Simulation summary

| Crystal | Space group | System | Theory | Remark | Result | experiment |
|---|---|---|---|---|---|---|
| AcSbF8 | P21/m | - | r²SCAN shifted to the HSE06 gap | - | photon energy at which the direct absorption coefficient reaches 1 μm⁻¹ 6.39 eV; theoretical absorption threshold measured from the band-gap energy 0.22 eV; photon energy at which the direct absorption coefficient reaches 10 μm⁻¹ 8.63 eV; coefficient of direct absorption for 589 nm light 0.00 per μm; photovoltaic efficiency limit of a 0.5 μm film from direct optical transitions 0.0 % | - |
| NaCl-type barium monotelluride | - | - | r²SCAN+rVV10 | - | average volume per atom 43 Å³/atom | volume = 42.62 Å³/atom (diffraction) |
| Li2HfP2 | P-3m1 | - | PET-MAD-S 1.6 (machine-learned potential) | - | lowest optical phonon frequency at Γ (imaginary shown as negative) 165.4 cm^-1 | - |
| Fe3Co | R-3m | - | r2SCAN meta-GGA | - | 11 component of the elastic stiffness tensor in Voigt notation 359 GPa; 12 component of the elastic stiffness tensor in Voigt notation 119 GPa; 13 component of the elastic stiffness tensor in Voigt notation 120 GPa; 33 component of the elastic stiffness tensor in Voigt notation 327 GPa; 44 component of the elastic stiffness tensor in Voigt notation 92.7 GPa; 14 component of the elastic stiffness tensor in Voigt notation -29.8 GPa | - |
| Rb3MgCd2Br9 | P-3m1 | - | r²SCAN+rVV10 | - | electron effective mass for density of states calculations 0.24 m₀; N_c at 300 K 2.9e+18 cm⁻³; energy separation to the next conduction band 2.76 eV; m_h* 1.7 m₀; density of states effective mass of holes 6.3 m₀; effective density of states at the valence band edge at 300 K 4e+20 cm⁻³ | - |
| a-Zn22.1Ge8.4W7.6O61.8 | - | - | r²SCAN+rVV10 | a learned potential made the glass | ρ 5.562 g/cc; E-modulus 64.5 GPa; mean cation coordination number 4.49; average bond length 1.907 Å; energy of formation -1.83 eV/atom | - |
| Ti2NiIrCu2Ga2 | P-4m2 | - | r2SCAN meta-GGA | - | d_NN(Cu–Ga) 2.54 Å; d_NN(Ni–Ga) 2.54 Å; d_NN(Ti–Cu) 2.58 Å; d_NN(Ti–Ni) 2.58 Å; d_NN(Ti–Ir) 2.61 Å | - |
| Y2BiSb | R-3m | (0001) surface, ending in half a plane of Bi over Y | r²SCAN+rVV10 | - | vacuum work function 4.9 eV | - |
| Li2BPDC | P2_1/c | free holes | r²SCAN + spin-orbit coupling | The holes are so heavy that they may hop rather than move in bands, which the calculation assumes | (PF/τ)_max (300 K) 3.5 ×10¹⁰ W/(m K² s); (PF/τ)_max (600 K) 2.9 ×10¹⁰ W/(m K² s); (PF/τ)_max (900 K) 2.6 ×10¹⁰ W/(m K² s) | - |
| C14 PuOs2 | - | - | r2SCAN meta-GGA | - | average volume per atom 18 Å³/atom | PuOs2 (Fd-3m): volume = 17.79 Å³/atom (diffraction) |
| Cd2Zn2STe3 | Amm2 | - | DFT-LDA | doubtful: the gap is so narrow that the bands may be inverted | hole effective mass (harmonic mean over directions) 0.132 m₀ | - |
| clinopyroxene CaMnSi2O6 | - | - | r²SCAN+U | - | Néel temperature 8.6 K; mean-field estimate of the ordering temperature 27 K; Weiss temperature -34 K; magnon energy bandwidth 3.2 meV; maximum magnon velocity 1.2 km/s; velocity of the slowest spin waves 0.38 km/s | - |
| BaSr3O8 | Fmmm | -2% uniaxial strain along [001] | vdW-DF | - | average volume per atom 17 Å³/atom | - |
| Zr5AuZn4 | P4/mmm | - | r2SCAN meta-GGA | - | g(E_F) 0.40 per eV per atom | - |
| Mo_Ti at the TiSi(101)/Si(001) interface | - | 1.69×10¹⁴ per cm² | r2SCAN meta-GGA | an idealized interface; this method failed its lab check | energy of the interstitial configuration in the interior of silicon, measured from the primary interface site 3.18 eV; energy with respect to the main interfacial site when replacing titanium in the first atomic layer of TiSi 0.33 eV; energy at the Ti site in the second atomic layer of TiSi relative to the main interface site 0.00 eV; relative energy (substituting for Ti in atomic layer 3 of TiSi, vs. main interface site) 0.27 eV; relative energy (Ti site in bulk-like TiSi vs. main interface site) 0.11 eV | - |
| BaTeS3 | Pnma | S_i defect | r²SCAN+rVV10 with HSE06 band edges | further charges may be stable | full width at half maximum of the emission band at 300 K for electron capture at charge +2 0.58 eV | - |
| Cu2GaBS4 | I-4 | N_S defect | r²SCAN with HSE06 band edges | further charges may be stable | E_ZPL (electron capture, initial charge 0) 2.58 eV; d_FC (electron capture, initial charge state 0) 0.16 eV; average phonon energy ⟨ħω⟩ for electron trapping at a defect of charge 0 66 meV; classical CC-diagram barrier to nonradiative electron trapping by a defect of charge 0 9.47 eV; peak emission energy E_em for electron capture at charge 0 (if radiative) 2.42 eV; full width at half maximum of the emission band at 300 K for electron capture at charge 0 0.26 eV | - |
| Tl2Ag2PdO6 | C2/m | - | r2SCAN meta-GGA | - | formation energy relative to the convex hull 60 meV atom⁻¹; E_coh per atom 3.35 eV/atom; mass density 7.93 g/cc; formation energy per atom including spin-orbit coupling -0.507 eV/atom | - |
| diamond (carbon) | - | Pd_i defect | r²SCAN with HSE06 band edges | - | no. of unpaired electrons for defect charge +2 0.00; no. of unpaired electrons for defect charge +1 1; no. of unpaired electrons for defect charge 0 0.00; no. of unpaired electrons for defect charge -1 1 | - |
| α-manganous sulfate | - | - | r²SCANh | - | cell parameter a 5.274 Å; b-axis length 8.055 Å; unit-cell edge length c 6.783 Å | a = 5.267, b = 8.046, c = 6.848 Å (diffraction, on the paper's own axes) |
| Rb2VF4 | I4/mmm | spins 120° spiral | PBEsol+U | - | magnetization M 0.0 μ_B/atom | - |
| MgB2C2 | Cmce | Mg 2p XPS peak, reference: magnesium, in space group 194 | r2SCAN meta-GGA | - | core-level binding energy referenced to the VBM 50.15 eV; shift in binding energy 0.65 eV; initial-state contribution to the core-level shift -0.54 eV; screening contribution to ΔE_B 1.19 eV | - |
| ScZnGe | Pnma | - | r2SCAN meta-GGA | - | absorption cross section per particle volume (C_abs/V) for a small sphere immersed in water, 400 to 700 nm 12 μm²/μm³; absorption cross section per particle volume (C_abs/V) for a small sphere immersed in water, 700 to 1350 nm 4.8 μm²/μm³ | - |
| Ca(AsF3)(AsF6)2 | P2_12_12_1 | - | r²SCAN shifted to the HSE06 gap | - | refractive index n_a at 589 nm 1.43; b-axis refractive index at 589 nm 1.43; refractive index n in the crystallographic c direction at λ = 589 nm 1.42 | - |
| LaHfGe | I4/mmm | - | r2SCAN meta-GGA | - | unscreened Drude plasma frequency ħω_p 2.90 eV; minimum Drude plasma frequency over polarization directions 1.74 eV; first (lowest) plasmon energy 14.21 eV; solar absorptivity of the opaque material 52 %; T_vis of a 10 nm film 29 %; width of the photon-energy range with hyperbolic dispersion 0.00 eV | - |
| Sc3MgIr4 | R-3m | - | r2SCAN meta-GGA | - | Bader volume averaged over Sc sites 9.3 Å³; Bader volume averaged over Mg sites 5.0 Å³; Bader volume averaged over Ir sites 24.0 Å³ | - |
| Ba2Cu3CmO6 | P4/mmm | - | r²SCAN+U | - | d_NN(Cu–O) 1.81 Å; minimum Cm–O interatomic distance 2.47 Å; d_NN(Ba–O) 2.79 Å | - |
| AcTlSe2 | R-3m | - | r2SCAN meta-GGA | - | lowest optical phonon frequency at Γ (imaginary shown as negative) 36.40 cm^-1; orientationally averaged electronic relative permittivity ε_r,∞ 6.444; static refractive index n(0) averaged over directions 2.538; birefringence (n_e − n_o) 0.003 | - |
| CrSnTaO6 | P-31c | - | r²SCAN+U | - | average electron effective mass 2.40 m₀ | - |
| AsS2 | P2_1 | - | r²SCAN+rVV10 | - | electron effective mass for density of states calculations 0.92 m₀; N_c at 300 K 2.2e+19 cm⁻³; energy separation to the next conduction band 0.35 eV; m_h* 0.96 m₀; density of states effective mass of holes 1.3 m₀; effective density of states at the valence band edge at 300 K 3.6e+19 cm⁻³ | - |
| V2WSi6 | C222 | - | HSE06 hybrid DFT | - | E_f -0.5 eV/atom | - |
| C11H12NO5P | P21 | - | r²SCAN+rVV10 | - | average Bader charge of C 0.41 e; average Bader charge of H 0.07 e; average Bader charge of P 2.36 e; average Bader charge of O -1.28 e; average Bader charge of N -1.28 e | - |